Calculated properties

## PtTe [R-3m]
Eliashberg theory (on r2SCAN's linear response, with PBEsol's spin-orbit correction) results
Sommerfeld constant from r2SCAN with any spin-orbit coupling correction included: 3.03 mJ/(mol K²)
anisotropic Eliashberg T_c (r2SCAN, with any spin-orbit correction): 0.3 K
electron-phonon coupling constant: 0.42
isotropic Eliashberg T_c: 0.2 K
r2SCAN London penetration depth λ_L in the clean limit, including any SOC correction: 43 nm
intrinsic coherence length ξ_0 (r²SCAN, SOC-corrected where applicable): 3083 nm
observed: Sommerfeld coefficient 3 mJ/(mol K²) (from 0.63 to 2.3 K, from the heat capacity, on a single crystal), superconducting temperature 0.57 K (by resistivity, susceptibility and heat capacity, on single crystals)

## C40 TaSi2 [P6422]
Eliashberg theory (on r2SCAN's linear response, with PBEsol's spin-orbit correction) results
Sommerfeld constant from r2SCAN with any spin-orbit coupling correction included: 3.15 mJ/(mol K²)
anisotropic Eliashberg T_c (r2SCAN, with any spin-orbit correction): 0.5 K
electron-phonon coupling constant: 0.40
isotropic Eliashberg T_c: 0.4 K
r2SCAN London penetration depth λ_L in the clean limit, including any SOC correction: 64 nm
intrinsic coherence length ξ_0 (r²SCAN, SOC-corrected where applicable): 1100 nm
observed: Sommerfeld coefficient 3.21 mJ/(mol K²) (low-temperature specific heat), superconducting temperature 0.35 K (on a single crystal)

## CrB-type niobium monoboride [Cmcm]
r2SCAN with the coupling to phonons results
Sommerfeld constant from r2SCAN with any spin-orbit coupling correction included: 1.35 mJ/(mol K²)
observed: Sommerfeld coefficient 1.39 mJ/(mol K²) (traces of Nb3B2)

## Ag2InPr [Fm-3m]
r2SCAN with the coupling to phonons results
Sommerfeld constant from r2SCAN with any spin-orbit coupling correction included: 4.71 mJ/(mol K²)
observed: Sommerfeld coefficient 6500 mJ/(mol K²) (heavy-fermion low-temperature C/T)

## bcc tungsten
Eliashberg theory (on r2SCAN's linear response, with PBEsol's spin-orbit correction) results
Sommerfeld constant from r2SCAN with any spin-orbit coupling correction included: 0.89 mJ/(mol K²)
anisotropic Eliashberg T_c (r2SCAN, with any spin-orbit correction): 0.0 K
electron-phonon coupling constant: 0.21
isotropic Eliashberg T_c: 0.0 K
λ⟨ω²⟩ (r2SCAN, with any SOC correction): 86 meV²
ω_log (r2SCAN, with any SOC correction): 19.2 meV
observed: Sommerfeld coefficient 0.9 mJ/(mol K²) (bcc), electron–phonon coupling constant 0.28 (bulk value), superconducting temperature 0.0154 K (bulk, crystalline)

## As3Sn4 [R-3m]
Eliashberg theory (on r2SCAN's linear response, with PBEsol's spin-orbit correction) results
Sommerfeld constant from r2SCAN with any spin-orbit coupling correction included: 7.45 mJ/(mol K²)
anisotropic Eliashberg T_c (r2SCAN, with any spin-orbit correction): 1.0 K
electron-phonon coupling constant: 0.51
isotropic Eliashberg T_c: 0.9 K
r2SCAN London penetration depth λ_L in the clean limit, including any SOC correction: 49 nm
intrinsic coherence length ξ_0 (r²SCAN, SOC-corrected where applicable): 885 nm
observed: Sommerfeld coefficient 6.657 mJ/(mol K²) (in a structure assigned to a non-centrosymmetric group, from 0.37 to 2 K, by heat capacity, on a single crystal), superconducting temperature 1.2 K (laitakarite type)

## Mn5Si3-type Si3Zr5 [P6_3/mcm]
r2SCAN with the coupling to phonons results
Sommerfeld constant from r2SCAN with any spin-orbit coupling correction included: 8.32 mJ/(mol K²)
observed: Sommerfeld coefficient 23.36 mJ/(mol K²) (low-temperature specific heat)

## AlCTi2 MAX phase
r2SCAN with the coupling to phonons results
Sommerfeld constant from r2SCAN with any spin-orbit coupling correction included: 3.30 mJ/(mol K²)
observed: Sommerfeld coefficient 4.6 mJ/(mol K²) (MAX phase, low-temperature heat capacity)

## rocksalt lanthanum monoselenide [Fm-3m]
r2SCAN with the coupling to phonons results
Sommerfeld constant from r2SCAN with any spin-orbit coupling correction included: 4.73 mJ/(mol K²)
observed: Sommerfeld coefficient 4.4 mJ/(mol K²) (NaCl type, separated from specific heat at medium temperatures)

## alpha-hafnium
Eliashberg theory (on r2SCAN's linear response, with PBEsol's spin-orbit correction) results
Sommerfeld constant from r2SCAN with any spin-orbit coupling correction included: 2.16 mJ/(mol K²)
anisotropic Eliashberg T_c (r2SCAN, with any spin-orbit correction): 0.2 K
electron-phonon coupling constant: 0.39
isotropic Eliashberg T_c: 0.2 K
r2SCAN London penetration depth λ_L in the clean limit, including any SOC correction: 57 nm
intrinsic coherence length ξ_0 (r²SCAN, SOC-corrected where applicable): 2604 nm
observed: Sommerfeld coefficient 2.16 mJ/(mol K²) (hex), electron–phonon coupling constant 0.34 (by McMillan's formula, from Tc and Debye temperature, mu* = 0.13), superconducting temperature 0.128 K

## C49 titanium disilicide
r2SCAN with the coupling to phonons results
Sommerfeld constant from r2SCAN with any spin-orbit coupling correction included: 2.15 mJ/(mol K²)
observed: TiSi2 (face-centred orthorhombic, Fddd): Sommerfeld coefficient 3.36 mJ/(mol K²) (single crystal, low-temperature heat capacity)

## Rh3Ru [R-3m], spin-orbit: if heavy
r2SCAN with the coupling to phonons results
Sommerfeld constant from r2SCAN with any spin-orbit coupling correction included: 15.52 mJ/(mol K²)
observed: Rh0.75Ru0.25 (alloy, Fm-3m): Sommerfeld coefficient 4.385 mJ/(mol K²) (low-temperature specific heat)

## NbO [Pm-3m]
r2SCAN with the coupling to phonons results
Sommerfeld constant from r2SCAN with any spin-orbit coupling correction included: 2.47 mJ/(mol K²)
observed: Sommerfeld coefficient 2.48 mJ/(mol K²) (ordered defect NaCl)

## rocksalt niobium carbide, spin-orbit: if heavy
r2SCAN with the coupling to phonons results
Sommerfeld constant from r2SCAN with any spin-orbit coupling correction included: 3.30 mJ/(mol K²)
observed: Sommerfeld coefficient 2.84 mJ/(mol K²) (nearly stoichiometric, composition closest to 1:1)

## rocksalt scandium monosulfide [Fm-3m]
r2SCAN with the coupling to phonons results
Sommerfeld constant from r2SCAN with any spin-orbit coupling correction included: 4.56 mJ/(mol K²)
observed: Sommerfeld coefficient 5.16 mJ/(mol K²) (below 9 K, from the specific heat, on a polycrystal)

## RhGe [Pnma], spin-orbit: if heavy
r2SCAN with the coupling to phonons results
Sommerfeld constant from r2SCAN with any spin-orbit coupling correction included: 3.45 mJ/(mol K²)
observed: Sommerfeld coefficient 3.54 mJ/(mol K²) (below 6 K, from the heat capacity, on a polycrystal)